Calculated properties

When ScGaTe2 in R-3m is calculated with r2SCAN+rVV10 (remark: metallic, and in good metals electrons carry most of the heat), the bulk over shear modulus is 1.28, the longitudinal sound speed is 3.75 km/s, the transverse sound speed is 2.32 km/s, the mean sound speed is 2.56 km/s, the Debye temperature is 252 K and the minimum lattice thermal conductivity is 0.51 W/(m K).
We ran r²SCAN on Ta$_3$WB$_4$ in Amm2, No. 38 (remark: metallic, and in good metals electrons carry most of the heat) and found that its bulk over shear modulus is 1.40, its longitudinal sound speed is 6.50 km/s, its transverse sound speed is 3.93 km/s, its mean sound speed is 4.34 km/s, its Debye temperature is 582 K and its minimum lattice thermal conductivity is 1.6 W/(m K).
We ran r²SCAN on Rb4SrPu3O12 in Im-3m and found that its bulk over shear modulus is 1.82, its longitudinal sound speed is 4.95 km/s, its transverse sound speed is 2.79 km/s, its mean sound speed is 3.10 km/s, its Debye temperature is 364 K and its minimum lattice thermal conductivity is 0.91 W/(m K).
When Li3US4 in I4/mmm is calculated with r²SCAN, the bulk over shear modulus is 1.50, the longitudinal sound speed is 4.84 km/s, the transverse sound speed is 2.87 km/s, the mean sound speed is 3.18 km/s, the Debye temperature is 357 K and the minimum lattice thermal conductivity is 0.83 W/(m K).
We ran r²SCAN on tetragonal scheelite BVO and found that its bulk over shear modulus is 2.99, its longitudinal sound speed is 5.29 km/s, its transverse sound speed is 2.54 km/s, its mean sound speed is 2.86 km/s, its Debye temperature is 365 K and its minimum lattice thermal conductivity is 1.1 W/(m K).
We ran r²SCAN on Sc$_2$GeC in P6$_3$/mmc, No. 194 (remark: metallic, and in good metals electrons carry most of the heat) and found that its bulk over shear modulus is 1.40, its longitudinal sound speed is 7.01 km/s, its transverse sound speed is 4.24 km/s, its mean sound speed is 4.69 km/s, its Debye temperature is 547 K and its minimum lattice thermal conductivity is 1.3 W/(m K).
When ordered Sr$_{0.5}$Ca$_{0.5}$Ir$_2$ in F$\bar{4}$3m, No. 216 is calculated with r²SCAN (remark: metallic, and in good metals electrons carry most of the heat), the bulk over shear modulus is 2.67, the longitudinal sound speed is 4.33 km/s, the transverse sound speed is 2.16 km/s, the mean sound speed is 2.43 km/s, the Debye temperature is 274 K and the minimum lattice thermal conductivity is 0.69 W/(m K).
When Mg$_{14}$ZrZn in P$\bar{6}$m2, No. 187 is calculated with r²SCAN (remark: metallic, and in good metals electrons carry most of the heat), the bulk over shear modulus is 1.96, the longitudinal sound speed is 5.63 km/s, the transverse sound speed is 3.10 km/s, the mean sound speed is 3.46 km/s, the Debye temperature is 368 K and the minimum lattice thermal conductivity is 0.84 W/(m K).
When CaY$_2$MgAu$_4$ in R$\bar{3}$m, No. 166 is calculated with r²SCAN (remark: metallic, and in good metals electrons carry most of the heat), the bulk over shear modulus is 3.63, the longitudinal sound speed is 3.38 km/s, the transverse sound speed is 1.52 km/s, the mean sound speed is 1.71 km/s, the Debye temperature is 183 K and the minimum lattice thermal conductivity is 0.46 W/(m K).
We ran r²SCAN on Mg4NiAg3 in P4/mmm (remark: metallic, and in good metals electrons carry most of the heat) and found that its bulk over shear modulus is 2.33, its longitudinal sound speed is 4.51 km/s, its transverse sound speed is 2.36 km/s, its mean sound speed is 2.64 km/s, its Debye temperature is 306 K and its minimum lattice thermal conductivity is 0.78 W/(m K).
We ran r²SCAN on TiNb$_{12}$Al$_3$ in Pmmm, No. 47 (remark: metallic, and in good metals electrons carry most of the heat) and found that its bulk over shear modulus is 3.18, its longitudinal sound speed is 5.66 km/s, its transverse sound speed is 2.66 km/s, its mean sound speed is 3.00 km/s, its Debye temperature is 344 K and its minimum lattice thermal conductivity is 0.91 W/(m K).
We ran r²SCAN on NiPt2Cu in R-3m (remark: metallic, and in good metals electrons carry most of the heat) and found that its bulk over shear modulus is 2.55, its longitudinal sound speed is 4.60 km/s, its transverse sound speed is 2.34 km/s, its mean sound speed is 2.62 km/s, its Debye temperature is 327 K and its minimum lattice thermal conductivity is 0.91 W/(m K).
When SrBi2Cu2O4Te2 in I4/mmm is calculated with r2SCAN+rVV10 (remark: metallic, and in good metals electrons carry most of the heat), the bulk over shear modulus is 1.78, the longitudinal sound speed is 3.24 km/s, the transverse sound speed is 1.84 km/s, the mean sound speed is 2.04 km/s, the Debye temperature is 226 K and the minimum lattice thermal conductivity is 0.53 W/(m K).
When C$_{18}$H$_{12}$F$_4$ in P$\bar{1}$, No. 2 is calculated with r2SCAN+rVV10, the bulk over shear modulus is 2.96, the longitudinal sound speed is 3.56 km/s, the transverse sound speed is 1.72 km/s, the mean sound speed is 1.93 km/s, the Debye temperature is 270 K and the minimum lattice thermal conductivity is 0.86 W/(m K).
When Y$_6$Ge$_3$TeSe$_2$ in C2/m, No. 12 is calculated with r2SCAN+rVV10 (remark: metallic, and in good metals electrons carry most of the heat), the bulk over shear modulus is 1.52, the longitudinal sound speed is 4.85 km/s, the transverse sound speed is 2.87 km/s, the mean sound speed is 3.18 km/s, the Debye temperature is 321 K and the minimum lattice thermal conductivity is 0.68 W/(m K).
When V$_5$W$_4$Fe in P4/mmm, No. 123 is calculated with r²SCAN (remark: metallic, and in good metals electrons carry most of the heat), the bulk over shear modulus is 2.77, the longitudinal sound speed is 5.23 km/s, the transverse sound speed is 2.58 km/s, the mean sound speed is 2.90 km/s, the Debye temperature is 357 K and the minimum lattice thermal conductivity is 0.99 W/(m K).
When Ba$_2$Ta$_{15}$O$_{32}$ in R$\bar{3}$, No. 148 is calculated with r²SCAN (remark: metallic, and in good metals electrons carry most of the heat), the bulk over shear modulus is 1.85, the longitudinal sound speed is 5.20 km/s, the transverse sound speed is 2.92 km/s, the mean sound speed is 3.25 km/s, the Debye temperature is 414 K and the minimum lattice thermal conductivity is 1.1 W/(m K).
We ran r²SCAN on La$_6$PdAl$_2$ in P$\bar{6}$2m, No. 189 (remark: metallic, and in good metals electrons carry most of the heat) and found that its bulk over shear modulus is 1.95, its longitudinal sound speed is 3.10 km/s, its transverse sound speed is 1.71 km/s, its mean sound speed is 1.91 km/s, its Debye temperature is 182 K and its minimum lattice thermal conductivity is 0.37 W/(m K).
We ran r²SCAN on ScAu$_8$Zn$_4$ in I4/mmm, No. 139 (remark: metallic, and in good metals electrons carry most of the heat) and found that its bulk over shear modulus is 3.91, its longitudinal sound speed is 3.15 km/s, its transverse sound speed is 1.38 km/s, its mean sound speed is 1.55 km/s, its Debye temperature is 179 K and its minimum lattice thermal conductivity is 0.49 W/(m K).
We ran r²SCAN on La$_2$IrAg in P2$_1$/m, No. 11 (remark: metallic, and in good metals electrons carry most of the heat) and found that its bulk over shear modulus is 3.50, its longitudinal sound speed is 2.93 km/s, its transverse sound speed is 1.33 km/s, its mean sound speed is 1.50 km/s, its Debye temperature is 149 K and its minimum lattice thermal conductivity is 0.35 W/(m K).
We ran r²SCAN on Sc$_4$PS$_3$ in Pm$\bar{3}$m, No. 221 (remark: metallic, and in good metals electrons carry most of the heat) and found that its bulk over shear modulus is 1.59, its longitudinal sound speed is 7.43 km/s, its transverse sound speed is 4.34 km/s, its mean sound speed is 4.82 km/s, its Debye temperature is 548 K and its minimum lattice thermal conductivity is 1.3 W/(m K).
We ran r²SCAN on Pd$_6$SnBi$_2$ in I4mm, No. 107 (remark: metallic, and in good metals electrons carry most of the heat) and found that its bulk over shear modulus is 3.45, its longitudinal sound speed is 3.57 km/s, its transverse sound speed is 1.63 km/s, its mean sound speed is 1.84 km/s, its Debye temperature is 204 K and its minimum lattice thermal conductivity is 0.53 W/(m K).
We ran r²SCAN on CaRh$_3$ZnSi in P$\bar{6}$m2, No. 187 (remark: metallic, and in good metals electrons carry most of the heat) and found that its bulk over shear modulus is 2.74, its longitudinal sound speed is 5.39 km/s, its transverse sound speed is 2.67 km/s, its mean sound speed is 3.00 km/s, its Debye temperature is 350 K and its minimum lattice thermal conductivity is 0.92 W/(m K).
When C$_8$H$_{12}$N$_2$O$_8$Zn in P2$_1$/c, No. 14 is calculated with r2SCAN+rVV10, the bulk over shear modulus is 2.51, the longitudinal sound speed is 4.35 km/s, the transverse sound speed is 2.22 km/s, the mean sound speed is 2.49 km/s, the Debye temperature is 356 K and the minimum lattice thermal conductivity is 1.1 W/(m K).
When BaAuAl$_2$Si in I4mm, No. 107 is calculated with r²SCAN (remark: metallic, and in good metals electrons carry most of the heat), the bulk over shear modulus is 1.65, the longitudinal sound speed is 4.52 km/s, the transverse sound speed is 2.62 km/s, the mean sound speed is 2.91 km/s, the Debye temperature is 310 K and the minimum lattice thermal conductivity is 0.70 W/(m K).
When Sr2Mn2CuAs2O2 (alloy, I4/mmm) is measured, the Debye temperature is 260 K (calorimetric, T^3 term of heat capacity). When Sr$_2$Mn$_2$CuAs$_2$O$_2$ in I$\bar{4}$m2, No. 119 is calculated with r²SCAN (remark: metallic, and in good metals electrons carry most of the heat), the bulk over shear modulus is 1.41, the longitudinal sound speed is 5.18 km/s, the transverse sound speed is 3.13 km/s, the mean sound speed is 3.46 km/s, the Debye temperature is 401 K and the minimum lattice thermal conductivity is 0.96 W/(m K).
When ScZr$_3$ in P6$_3$/mmc, No. 194 is calculated with r²SCAN (remark: metallic, and in good metals electrons carry most of the heat), the bulk over shear modulus is 1.83, the longitudinal sound speed is 5.12 km/s, the transverse sound speed is 2.88 km/s, the mean sound speed is 3.21 km/s, the Debye temperature is 333 K and the minimum lattice thermal conductivity is 0.74 W/(m K).
We ran r²SCAN on LaSc$_2$Ga$_3$ in P4/mmm, No. 123 (remark: metallic, and in good metals electrons carry most of the heat) and found that its bulk over shear modulus is 1.91, its longitudinal sound speed is 4.65 km/s, its transverse sound speed is 2.58 km/s, its mean sound speed is 2.88 km/s, its Debye temperature is 310 K and its minimum lattice thermal conductivity is 0.71 W/(m K).
When Sc3AlGe2 in Immm is calculated with r²SCAN (remark: metallic, and in good metals electrons carry most of the heat), the bulk over shear modulus is 1.43, the longitudinal sound speed is 6.38 km/s, the transverse sound speed is 3.84 km/s, the mean sound speed is 4.25 km/s, the Debye temperature is 472 K and the minimum lattice thermal conductivity is 1.1 W/(m K).
When Au$_4$InSb$_3$ in Cmmm, No. 65 is calculated with r²SCAN (remark: metallic, and in good metals electrons carry most of the heat), the bulk over shear modulus is 4.42, the longitudinal sound speed is 3.16 km/s, the transverse sound speed is 1.32 km/s, the mean sound speed is 1.49 km/s, the Debye temperature is 156 K and the minimum lattice thermal conductivity is 0.40 W/(m K).
When YAg$_2$Zn$_4$ in I4/mmm, No. 139 is calculated with r²SCAN (remark: metallic, and in good metals electrons carry most of the heat), the bulk over shear modulus is 3.92, the longitudinal sound speed is 4.01 km/s, the transverse sound speed is 1.75 km/s, the mean sound speed is 1.97 km/s, the Debye temperature is 228 K and the minimum lattice thermal conductivity is 0.63 W/(m K).
We ran r²SCAN on NiRh$_2$Cu$_6$ in P$\bar{1}$, No. 2 (remark: metallic, and in good metals electrons carry most of the heat) and found that its bulk over shear modulus is 2.85, its longitudinal sound speed is 5.28 km/s, its transverse sound speed is 2.58 km/s, its mean sound speed is 2.90 km/s, its Debye temperature is 377 K and its minimum lattice thermal conductivity is 1.1 W/(m K).